[r2SCAN meta-GGA] MoPd9Cu2 in P4/mmm, #123: principal component of the electric field gradient at the molybdenum site = 1.69 ×10²¹ V/m², asymmetry parameter of the electric field gradient at Mo = 0.00, Mo quadrupolar coupling magnitude = 0.897 MHz, highest-frequency Mo NQR line = 0.269 MHz, principal component of the electric field gradient at the copper site = 0.65 ×10²¹ V/m², asymmetry parameter of the electric field gradient at Cu = 0.00
[r2SCAN+rVV10] 24R-silicon carbide in R3m, #160: theoretical band gap = 2.05 eV [experiment: band gap = 2.73 eV (24R, indirect, exciton energy gap, free-exciton binding energy not added, low temperature, optical absorption and luminescence)]
[HSE06 hybrid DFT] Ba2VS4 in P21/m, (001) surface, ending in Ba over S, from the bulk band edges: CBM depth below vacuum = 2.84 eV
[r2SCAN+rVV10] P63/mmc Ru(0001) on R-3m MgAl2Se4(0001) (remark: this method failed a lab check: work of separation): work of separation = 0.65 J m-2
[r2SCAN meta-GGA] Y2Rh3Zn in R-3m: orbital-resolved DOS at EF for Y 4d (eV⁻¹ per Y atom) = 0.47, orbital-resolved DOS at EF for Rh 4d (eV⁻¹ per Rh atom) = 0.62, orbital-resolved DOS at EF for Zn 3d (eV⁻¹ per Zn atom) = 0.024
[r2SCAN+rVV10] Pb5Bi2Te8 in P-3m1, #164: mean atoms-in-molecules (AIM) charge on Pb = 0.75 e, mean atoms-in-molecules (AIM) charge on Bi = 0.78 e, mean atoms-in-molecules (AIM) charge on Te = -0.67 e
[TM] Si (silicon) in Ia-3, #206, uniaxial strain ε = +1.5% along [110]: atomic volume = 17.9 Å^3/atom [experiment: unstrained Si (Ia-3): volume = 18.26 Å³/atom (diffraction)]
[DFT (PBEsol)] Ca2Mg4SSe5 in P-1: hole effective mass (harmonic mean over directions) = 0.384 m₀, GH = 39.03 GPa, VRH Young's modulus = 96.35 GPa, maximum phonon frequency at Γ (simulation cell) = 306.7 cm^-1, E_mix (ref. Mg6SSe5 and Ca6SSe5, both C2/m) = 24.12 meV per atom, Poisson's ratio (Voigt–Reuss–Hill average) = 0.234
[SevenNet-0 (machine-learned potential)] Mg3Pt12Ge in P4/mmm, #123, Cd incorporated on the Mg sublattice (site 1 of 2), 1-in-6 replacement: substitutional energy = 1.69 eV
[r2SCAN meta-GGA] LuCuS2 in Pnma, #62: principal component of the electric field gradient at the lutetium site = -1.97 ×10²¹ V/m², asymmetry parameter of the electric field gradient at Lu = 0.91, Lu quadrupolar coupling magnitude = 166 MHz, highest-frequency Lu NQR line = 32.5 MHz, principal component of the electric field gradient at the copper site = -3.24 ×10²¹ V/m², asymmetry parameter of the electric field gradient at Cu = 0.18
[r2SCAN meta-GGA] bikitaite (Li2Al2Si4O11(OH)2·H2O) in P1, #1: C45 = -1.6 GPa, C46 = -1.2 GPa, C56 = 6.8 GPa
[Boltzmann transport at a constant relaxation time (r2SCAN's bands fitted to HSE06's, with spin-orbit coupling)] KTl3Cu4O4 in Cm, temperature: 300, bands: hse06, doping: 19: p-type Seebeck coefficient S (10¹⁹ cm⁻³, 300 K, CRTA) = 366 uV/K, conductivity mass of holes (p = 10¹⁹ cm⁻³, T = 300 K) = 1.36 m₀, hole Fermi-surface complexity factor (carrier density 10¹⁹ cm⁻³, T = 300 K) = 1.4, peak thermoelectric power factor (PF) for holes at 300 K with a constant relaxation time of 10 fs = 7.1 μW/(cm K²), maximum p-type power factor along the best axis at 300 K (τ = 10 fs) = 11.7 μW/(cm K²), p-type power factor anisotropy at 300 K (best-axis peak over worst-axis value at the same doping) = 3.3
[r2SCAN meta-GGA] Mg4Pt2Ga3 in C2/m, #12: real part of the relative permittivity at 633 nm = -8.0, imaginary part of the dielectric constant at a wavelength of 633 nm = 20
[HSE06 hybrid DFT] melt-quenched amorphous gallium-oxygen (40 at.% Ga and 60 at.% O), Sn incorporated on the Ga site (remark: this method missed its lab check; a learned potential made the glass): SD of vertical charge transition level from E_VBM across defect sites (q: 0 → +1) = 0.62 eV, SD of vertical charge transition level from E_VBM across defect sites (q: -1 → 0) = 0.35 eV
[r2SCAN+rVV10] La3CuSnSe7 in P63, at 600 K: intragrain lattice thermal conductivity along a for a grain size of 100 nm = 0.60 W/mK, κL along b in a single 100 nm grain = 0.60 W/mK, lattice thermal conductivity along the c axis within a single 100 nm grain = 0.62 W/mK
[r2SCAN meta-GGA] LaTiTeO6 in P312, #149: C11 = 245 GPa, C12 = 133 GPa, C13 = 87.4 GPa, C33 = 158 GPa, C44 = 56.8 GPa, C15 = 23.0 GPa
[r2SCAN+rVV10] FrRb2PtO2 in Pnnm, #58: magnetization M = 0.00 μ_B/atom
[MACE-MPA-0 (machine-learned potential)] Rb2K3AgO2Te in Pmm2: GH = 10.70 GPa, VRH Young's modulus = 27.58 GPa, maximum phonon frequency at Γ (simulation cell) = 524.1 cm^-1, E_mix (ref. Rb5AgO2Te and K5AgO2Te, both P4/mmm) = 1.666 meV per atom, Poisson's ratio (Voigt–Reuss–Hill average) = 0.288, longitudinal sound speed in the polycrystalline material = 3.375 km s⁻¹
[r2SCAN+rVV10] RbGdS2 in R-3m, #166, 155Gd Mössbauer spectrum: Gd isomer shift relative to the SmPd3 source = 0.51 mm/s, signed quadrupole coupling constant (QCC) of Gd = 2.24 mm/s, principal component of the electric field gradient at the gadolinium site = 5.09 ×10²¹ V/m², asymmetry parameter of the electric field gradient at Gd = 0.01
[r2SCAN meta-GGA] La3Au2 in P4/mbm, #127: hyperbolic window width = 0.00 eV, mean imaginary part of the interband dielectric function from 800 to 2500 nm = 55
[r2SCAN+rVV10] Ta2C(01-11) grown on KBiS2(10-14): shortest film–substrate distance = 2.43 Å
[r2SCAN meta-GGA] wolframite-type ScTaO4 in P2/c: atomic volume = 11.7 Å^3/atom
[r2SCAN meta-GGA] CsCl-type zirconium cobalt: perceptual lightness L* = 73, a* coordinate in CIELAB color space = 1, b* value = -5, C* value in CIELAB color space = 5
[MS-B86bl] Ta2WMoN4 in P2/m, #10, Bi incorporated on the Ta sublattice (site 2 of 2), 1-in-8 replacement: near-Fermi-level density of states (DOS, window half-width ≈ 0.4 eV) = 0.384 states/eV per atom